DFT results

We ran PBEsol on cubic PtSnGe (F$\bar{4}$3m) and found that its volume per atom is 20.3 Å^3/atom.

We ran r²SCAN on hexagonal close-packed silver and found that its volume per atom is 17.3 Å^3/atom. When Ag (P63/mmc) is measured, the volume is 17.81 Å³/atom (diffraction).

When rhombohedral Li$_2$ReO$_3$ (R$\bar{3}$c) is calculated with r²SCAN, the volume per atom is 8.8 Å^3/atom. In the lab, Li2ReO3 (R3c) shows a volume of 8.79 Å³/atom (diffraction).

We ran r²SCANh on orthorhombic BaSrCo$_2$O$_5$ (Pmmm) and found that its volume per atom is 13.1 Å^3/atom.

We ran r²SCAN+rVV10 on monoclinic KTeSe (C2/c) and found that its volume per atom is 36.4 Å^3/atom.

When orthorhombic ordered Ba$_{0.5}$Ca$_{0.5}$Au (Pmmn) is calculated with r²SCAN, the volume per atom is 29.6 Å^3/atom.

We ran r²SCAN on Y2TlN (P63/mmc) and found that its volume per atom is 21.2 Å^3/atom.

When Gd2MgZn (Fm-3m) is calculated with r²SCAN, the volume per atom is 25.3 Å^3/atom.

When rhombohedral Sr$_4$Ag$_2$C$_6$Se$_5$ (R32) is calculated with r²SCAN+rVV10, the volume per atom is 20.7 Å^3/atom.

We ran HSE06 on CsLu2F7 (Cmmm) and found that its volume per atom is 17.2 Å^3/atom.

We ran r²SCAN+rVV10 on monoclinic cesium tetrachloroaurate (CsAuCl$_4$) (C2/c) and found that its volume per atom is 30.1 Å^3/atom.

When wurtzite zinc oxide (P6$_3$mc) is calculated with PET-MAD-S 1.6 (machine-learned potential), the volume per atom is 11.8 Å^3/atom. As measured, it has a volume of 11.90 Å³/atom (293 K, diffraction).

We ran SevenNet-l3i5 (machine-learned potential) on rhombohedral NaInF$_2$ (R$\bar{3}$m) and found that its volume per atom is 16.6 Å^3/atom.

When hexagonal La2O2S (P-3m1) (at 16 GPa) is calculated with LDA, the volume per atom is 16.9 Å^3/atom. In the lab, La2O2S (P-3m1) at ambient pressure shows a volume of 19.70 Å³/atom (diffraction).

We ran PW91 on hexagonal CaPd$_5$ (P6/mmm) and found that its volume per atom is 18.3 Å^3/atom. Experimentally, CaPd5 (P6/mmm) has a volume of 16.15 Å³/atom (diffraction).

When half-Heusler ScAuSn (F-43m) is calculated with PET-OMAD-S (machine-learned potential), the volume per atom is 22.0 Å^3/atom. Experiment gives ScAuSn (F-43m) a volume of 22.04 Å³/atom (diffraction).

We ran PBE on wurtzite gallium nitride (P6$_3$mc) ((0001) biaxial strain, ε = -2%) and found that its volume per atom is 11.8 Å^3/atom. As measured, unstrained GaN (P63mc) has a volume of 11.52 Å³/atom (diffraction).

When Na2AgP (Cmcm) is calculated with r²SCAN, the volume per atom is 21.5 Å^3/atom.

We ran r²SCAN+rVV10 on trigonal Hf$_3$Cd$_2$B$_4$ (P$\bar{3}$m1) and found that its volume per atom is 13.6 Å^3/atom.

We ran r²SCAN on trigonal KZr$_2$CO$_2$ (P$\bar{3}$m1) and found that its volume per atom is 13.9 Å^3/atom.

We ran PBE on rhombohedral Li$_{15}$Ga$_4$ (R$\bar{3}$m) and found that its volume per atom is 16.5 Å^3/atom.

We ran r²SCAN+rVV10 on trigonal LaAl$_2$Si$_2$ (P$\bar{3}$m1) and found that its volume per atom is 21.6 Å^3/atom.

When hexagonal LuBeSi (P6$_3$/mmc) is calculated with PBE, the volume per atom is 16.3 Å^3/atom.

When rhombohedral Tl$_2$CdAs$_2$Te$_5$ (R3m) is calculated with r²SCANh, the volume per atom is 31.8 Å^3/atom.

We ran HSE06 on tetragonal CsCuF$_4$ (I4/mcm) and found that its volume per atom is 16.0 Å^3/atom.

When trigonal ordered Cd$_{0.5}$Hg$_{0.5}$Se (P3m1) is calculated with PBEsol, the volume per atom is 28.7 Å^3/atom.

We ran r²SCAN on orthorhombic Pt$_2$Ge (Pnma) and found that its volume per atom is 15.6 Å^3/atom.

When ZrSiTe (P4/nmm) is calculated with r²SCAN+rVV10, the volume per atom is 22.4 Å^3/atom. Measurements on ZrSiTe (P4/nmm) find a volume of 21.58 Å³/atom (diffraction).

When FeRhF8 (C2/m) is calculated with r²SCAN, the volume per atom is 15.4 Å^3/atom.

When hexagonal mercury (Hg) (P6/mmm) is calculated with r²SCAN, the volume per atom is 27.1 Å^3/atom. Experiment gives Hg (P21/c) a volume of 45.13 Å³/atom (diffraction).

We ran r²SCAN on trigonal La$_2$H$_2$Se (P$\bar{3}$m1) and found that its volume per atom is 20.5 Å^3/atom.

When α-ThSi2-type LaSi2 (I41/amd) is calculated with PBE, the volume per atom is 21.7 Å^3/atom.